First-principles data

We ran PET-OMAD-S (machine-learned potential) on TlInS₂-II and found that its absolute entropy at 298.15 K is 163.56 J/(mol K).
When SrAl₂Si₂ [P3̄m1, #164] is calculated with DFT (PBEsol), the absolute entropy at 298.15 K is 134.20 J/(mol K).
We ran DFT (PBEsol) on TaAl₃ [P4/mmm, #123] and found that its absolute entropy at 298.15 K is 113.92 J/(mol K).
When HfNbC2 [P4/mmm] is calculated with DFT (PBEsol), the absolute entropy at 298.15 K is 73.16 J/(mol K).
When ordered Ga₀.₅In₀.₅P [P3m1, #156] is calculated with PET-OMAD-S (machine-learned potential), the absolute entropy at 298.15 K is 60.46 J/(mol K).
When ordered Ga₀.₅Al₀.₅P₀.₅Sb₀.₅ [P3m1, #156] is calculated with DFT (PBEsol), the absolute entropy at 298.15 K is 60.68 J/(mol K).
We ran DFT (PBEsol) on InBN₂ [P4̄m2, #115] and found that its absolute entropy at 298.15 K is 55.20 J/(mol K).
We ran PET-OMAD-S (machine-learned potential) on HfSiO [P4/nmm, #129] and found that its absolute entropy at 298.15 K is 71.67 J/(mol K).
When hcp Tc [P63/mmc] is calculated with PET-OMAD-S (machine-learned potential), the absolute entropy at 298.15 K is 32.48 J/(mol K).
We ran PET-OMAD-S (machine-learned potential) on MgCdTe2 [P3m1] and found that its absolute entropy at 298.15 K is 174.16 J/(mol K).
When Pb2SnS3 [P-3m1] is calculated with PET-OMAD-S (machine-learned potential), the absolute entropy at 298.15 K is 272.82 J/(mol K).
We ran PET-OMAD-S (machine-learned potential) on ordered Sc₀.₅Ga₀.₅N [R3̄m, #166] and found that its absolute entropy at 298.15 K is 35.88 J/(mol K).
We ran DFT (PBEsol) on Na3As-type Li₃P and found that its absolute entropy at 298.15 K is 80.28 J/(mol K).
We ran DFT (PBEsol) on CaMg₂Bi₂ [P3̄m1, #164] and found that its absolute entropy at 298.15 K is 201.35 J/(mol K).
We ran DFT (PBEsol) on ordered AlSb₀.₅P₀.₅ [R3̄m, #166] and found that its absolute entropy at 298.15 K is 64.90 J/(mol K).
We ran PET-OMAD-S (machine-learned potential) on YTlSe₂ [R3̄m, #166] and found that its absolute entropy at 298.15 K is 185.04 J/(mol K).
We ran DFT (PBEsol) on LaGa₂ [P6/mmm, #191] and found that its absolute entropy at 298.15 K is 122.19 J/(mol K).
When NaYS2 [R-3m] is calculated with DFT (PBEsol), the absolute entropy at 298.15 K is 120.96 J/(mol K).
When NaTiS₂ [R3̄m, #166] is calculated with DFT (PBEsol), the absolute entropy at 298.15 K is 112.36 J/(mol K).
When LiSbTe₂ [R3̄m, #166] is calculated with DFT (PBEsol), the absolute entropy at 298.15 K is 174.92 J/(mol K).
As measured, Be (hcp, P63/mmc) at ambient pressure has a standard entropy of 9.5 J/(mol K) (298 K). We ran DFT (PBEsol) on Be [P6₃/mmc, #194] (3 GPa) and found that its absolute entropy at 298.15 K is 8.361 J/(mol K).
In experiments on Lu (P63/mmc), the standard entropy is 51 J/(mol K) (hexagonal, 298 K). We ran DFT (PBEsol) on Lu [P6₃/mmc, #194] and found that its absolute entropy at 298.15 K is 50.01 J/(mol K).
We ran DFT (PBEsol) on Zr₂CN [P4/mmm, #123] and found that its absolute entropy at 298.15 K is 69.64 J/(mol K).
When ordered Zr₀.₅Hf₀.₅N [R3̄m, #166] is calculated with PET-OMAD-S (machine-learned potential), the absolute entropy at 298.15 K is 41.82 J/(mol K).
When ordered InP₀.₅Sb₀.₅ [P3m1, #156] is calculated with PET-OMAD-S (machine-learned potential), the absolute entropy at 298.15 K is 78.32 J/(mol K).
Experimentally, LuPO4 (I41/amd) has a standard entropy of 99.72 J/(mol K) (298.15 K, adiabatic calorimetry). We ran PET-OMAD-S (machine-learned potential) on zircon-type LuPO₄ and found that its absolute entropy at 298.15 K is 110.82 J/(mol K).
We ran DFT (PBEsol) on beta-KBiS₂ and found that its absolute entropy at 298.15 K is 151.96 J/(mol K).
As measured, LiO (P63/mmc) has a standard entropy of 56.48 J/(mol K) for Li2O2 (298 K). We ran PET-OMAD-S (machine-learned potential) on hexagonal LiO [P63/mmc] and found that its absolute entropy at 298.15 K is 1.808 k_B per atom.
In the lab, ZnTe (F-43m) at ambient pressure shows a standard entropy of 82.12 J/(mol K) (298 K, from fit to measured heat capacities, calorimetry). We ran DFT (PBEsol) on wurtzite ZnTe [P6₃mc, #186] (3 GPa) and found that its absolute entropy at 298.15 K is 80.40 J/(mol K).
When BeCdZnTe₃ [P3m1, #156] is calculated with DFT (PBEsol), the absolute entropy at 298.15 K is 233.64 J/(mol K).
When Hf₂ZrC₃ [P3̄m1, #164] is calculated with DFT (PBEsol), the absolute entropy at 298.15 K is 110.58 J/(mol K).
In the lab, TaB2 (P6/mmm) at ambient pressure shows a standard entropy of 44.4 J/(mol K) (298 K). When AlB2-type TaB₂ [P6/mmm, #191] (3 GPa) is calculated with DFT (PBEsol), the absolute entropy at 298.15 K is 46.77 J/(mol K).